{"formula": "Sr5(AsO4)3(O2)", "sg": "P63/m", "xc": "r2SCAN meta-GGA", "energy above hull (E_hull) [meV per atom]": 0.0, "crystal binding energy relative to isolated atoms [eV atom⁻¹]": 5.00, "volumetric mass density [g cm⁻³]": 4.55}
{"formula": "Ca2Al2Sn2O9", "sg": "Pbcn", "case": "Al vacancy", "xc": "HSE06 hybrid DFT", "(2+/3+) thermodynamic transition level above the valence band edge [eV]": 1.19, "(2+/3+) thermodynamic transition level below the conduction band edge [eV]": 3.64, "(+/2+) thermodynamic transition level above the valence band edge [eV]": 1.20, "(+/2+) thermodynamic transition level below the conduction band edge [eV]": 3.64, "(0/+) thermodynamic transition level above the valence band edge [eV]": 1.84, "(0/+) thermodynamic transition level below the conduction band edge [eV]": 2.99}
{"formula": "rhombohedral barium titanium oxide", "case": "(0001) plane strained biaxially by +0.8%", "experiment": "unstrained BaTiO3 (P4mm): refractive index 2.4 (average index)", "xc": "HSE06+BSE", "EB of the lowest-lying direct exciton [eV]": 0.559, "excitation energy of the lowest-lying bright excitonic state [eV]": 3.932, "BSE refractive index at 589 nm": 2.379}
{"formula": "Ba2PdAu2", "sg": "#63", "xc": "r2SCAN meta-GGA", "computed bandgap energy [eV]": 0.00}
{"formula": "VCr2", "sg": "#63", "xc": "r2SCAN meta-GGA", "shear modulus μ [GPa]": 81.7, "elastic modulus [GPa]": 198, "negative ratio of transverse to axial strain": 0.21, "volumetric mass density [g cm⁻³]": 6.70, "bulk modulus under hydrostatic loading [GPa]": 113, "universal elastic anisotropy (AU)": 0.39}
{"formula": "CrNi5Al6", "sg": "Cmmm", "xc": "r2SCAN meta-GGA", "plasma frequency ωp [eV]": 3.59, "Fermi-surface rms average of vF [×10⁵ m/s]": 4.12, "product of resistivity and mean free path [×10⁻¹⁶ Ω m²]": 16.9, "smallest intraband plasma frequency [eV]": 2.61, "ωp,max [eV]": 4.67, "product of resistivity and electron mean free path along the most favourable axis [×10⁻¹⁶ Ω m²]": 10.6}
{"formula": "BeAg2HfTe3Se", "sg": "#1", "xc": "DFT (PBEsol)", "formation enthalpy [eV atom⁻¹]": -0.32}
{"formula": "BaCo2F6", "sg": "P-31m", "case": "+0.8% uniaxial strain along [11-20]", "xc": "DFT (PBEsol)", "largest atomic spin magnetic moment [Bohr magnetons]": 2.627, "E(ε) − E(0) [meV per atom]": 0.100, "uniaxial stress (tension positive) [GPa]": 0.266}
{"formula": "TbScO3 (terbium scandate)", "sg": "#62", "case": "with r2SCAN cell and atomic positions", "experiment": "TbScO3 (Pnma): optical gap 5.61 eV (extrapolated as a direct edge, at an unstated temperature, by spectroscopic ellipsometry, on a film)", "xc": "HISS", "remark": "4f levels left out", "computed direct gap Eg^dir [eV]": 7.28}
{"formula": "Al2CS", "sg": "I-42d", "xc": "r2SCAN+rVV10", "volumetric mass density [g cm⁻³]": 2.69, "formation energy with respect to competing phases [meV per atom]": -24, "crystal binding energy relative to isolated atoms [eV atom⁻¹]": 5.29}
{"formula": "BiTiSe2", "sg": "P2/c", "xc": "r2SCAN meta-GGA", "density of states at the Fermi energy [per eV per atom]": 0.50}
{"formula": "ScInAlN3", "sg": "#164", "xc": "DFT (PBEsol)", "remark": "without LO-TO splitting", "maximum zone-center phonon frequency (no LO-TO splitting) [1/cm]": 694}
{"formula": "Cs2NaFeF6", "sg": "#225", "xc": "HSE06 hybrid DFT", "largest absolute integrated magnetization in any Fe atomic sphere [Bohr magnetons]": 4.14}
{"formula": "YNiSi", "sg": "Pnma", "case": "(100) surface, ending in Y over NiSi", "xc": "r2SCAN meta-GGA", "outward relaxation of surface Y atoms relative to the slab center [Å]": -0.21}
{"formula": "Bi0.5Eu0.5VO4", "sg": "#141", "case": "chemically disordered alloy", "xc": "r2SCAN meta-GGA", "energy of mixing [meV per atom]": 0.7, "interaction parameter Ω [eV per shared site]": 0.017, "spin magnetisation per atom [Bohr magnetons per atom]": 0.50, "volumetric mass density [g cm⁻³]": 5.79, "unit-cell volume increase over the Vegard value [%]": 0.0}
{"formula": "LaAuBi", "sg": "#194", "xc": "r2SCAN+rVV10", "solar absorptance αs (opaque) [%]": 49, "visible transmittance T_vis at a film thickness of 10 nm [%]": 21, "width of the photon-energy range with hyperbolic dispersion [eV]": 0.00, "average interband contribution to Im(ε) in the 800–2500 nm range": 19}
{"formula": "Zr4In2CN", "sg": "P-3m1", "xc": "r2SCAN meta-GGA", "nearest-neighbour bond length d(Zr–N) [Å]": 2.28, "nearest-neighbour bond length d(Zr–C) [Å]": 2.30, "nearest-neighbour bond length d(Zr–In) [Å]": 3.13}
{"formula": "BaNiO3 (barium nickel trioxide)", "sg": "#186", "case": "+3% [11-20] uniaxial strain, lateral dimensions fixed", "xc": "HSE06+BSE", "excitation energy of the lowest-lying bright excitonic state [eV]": 2.799}
{"formula": "Na2Sc5AlSn2O2", "sg": "I4/mmm", "xc": "r2SCAN meta-GGA", "volumetric mass density [g cm⁻³]": 3.78, "formation energy with respect to competing phases [meV per atom]": 87, "crystal binding energy relative to isolated atoms [eV atom⁻¹]": 4.55, "D(EF) [per eV per atom]": 0.12}
{"formula": "KGaGeSe2S2", "sg": "#5", "xc": "r2SCAN meta-GGA", "orientationally averaged effective hole mass (harmonic average) [m₀]": 1.659, "largest normal-mode wavenumber at the simulation cell's Brillouin-zone center [1/cm]": 381.1, "mixing energy relative to KGaGeS4 and KGaGeSe4 in the I-4 structure [meV per atom]": 2.983}
{"formula": "BaMgPdAl", "sg": "#160", "case": "Ga replacing Al (GaAl), 1/8 substitution", "xc": "DFT (PBEsol)", "substitution energy E_sub [eV]": -0.26}
{"formula": "CaSc4Rh5", "sg": "P4/mmm", "xc": "r2SCAN meta-GGA", "ρλ along the worst axis [×10⁻¹⁶ Ω m²]": 19.4}
{"formula": "ordered VGa0.25Al0.75", "sg": "#12", "xc": "r2SCAN meta-GGA", "plasma frequency ωp [eV]": 3.27, "Fermi-surface rms average of vF [×10⁵ m/s]": 4.06, "product of resistivity and mean free path [×10⁻¹⁶ Ω m²]": 19.5, "smallest intraband plasma frequency [eV]": 2.73, "ωp,max [eV]": 3.69, "product of resistivity and electron mean free path along the most favourable axis [×10⁻¹⁶ Ω m²]": 15.4}
{"formula": "HfMnAu4", "sg": "#123", "xc": "r2SCAN meta-GGA", "R at λ = 450 nm [%]": 47, "R at λ = 550 nm [%]": 47, "R at λ = 633 nm [%]": 47, "R at λ = 650 nm [%]": 47}
{"formula": "Sr3Mg2Cu2Sb4", "sg": "#164", "case": "hole-type charge carriers", "xc": "r2SCAN + SOC", "remark": "The undoped crystal's own electrons and holes change the coefficient by 10 μV/K or more up to 10¹⁸ per cm³ at 600 K and up to 10¹⁹ at 900 K, and the second set's often at heavier doping and lower temperature too. Those values hang on the gap, and on giving electrons and holes the same relaxation time. r2SCAN usually makes a gap too narrow. HSE06 gives these bands a gap of 0.60 eV", "(S²σ/τ)_max at T = 300 K [×10¹⁰ W/(m K² s)]": 2.5, "(S²σ/τ)_max at T = 600 K [×10¹⁰ W/(m K² s)]": 6.8, "(S²σ/τ)_max at T = 900 K [×10¹⁰ W/(m K² s)]": 13}
{"formula": "CaIn5O8", "sg": "#216", "xc": "r2SCAN meta-GGA", "shear modulus μ [GPa]": 41, "elastic modulus [GPa]": 113}
{"formula": "Sc2MgCu", "sg": "#123", "xc": "r2SCAN meta-GGA", "abs. cross section per particle volume (small sphere in water, 400–700 nm) [μm²/μm³]": 29, "abs. cross section per particle volume (small sphere in water, 700–1350 nm) [μm²/μm³]": 6.3}
{"formula": "In4Ga3P2As5", "sg": "#160", "xc": "r2SCAN meta-GGA", "formation enthalpy [eV atom⁻¹]": -0.37}
{"formula": "Si0.61Sr0.2Al0.19O1.705 glass", "xc": "r2SCAN+rVV10", "remark": "a learned potential made the glass; this method failed its lab check; its conductivities tend to be low", "thermal conductivity (Allen-Feldman, 100 K) [W/m·K]": 0.400, "thermal conductivity (Allen-Feldman, 150 K) [W/m·K]": 0.542, "thermal conductivity (Allen-Feldman, 200 K) [W/m·K]": 0.641, "thermal conductivity (Allen-Feldman, 250 K) [W/m·K]": 0.713, "thermal conductivity (Allen-Feldman, 400 K) [W/m·K]": 0.841, "thermal conductivity (Allen-Feldman, 500 K) [W/m·K]": 0.887}
{"formula": "Na2AgAsTe4", "sg": "I-4", "xc": "HSE06 hybrid DFT", "computed minimum direct energy gap [eV]": 1.188, "orientationally averaged effective hole mass (harmonic average) [m₀]": 1.812}
{"formula": "Ge31Se63Te6 glass", "xc": "r2SCAN+rVV10", "remark": "a learned potential made the glass; this method failed its lab check; its conductivities tend to be low", "Allen–Feldman thermal conductivity κAF at 300 K [W/m·K]": 0.141, "thermal diffusivity at 300 K [mm²/s]": 0.113}
{"formula": "LaMgAg4Al2", "sg": "#166", "xc": "r2SCAN meta-GGA", "density of states at the Fermi energy [per eV per atom]": 0.49}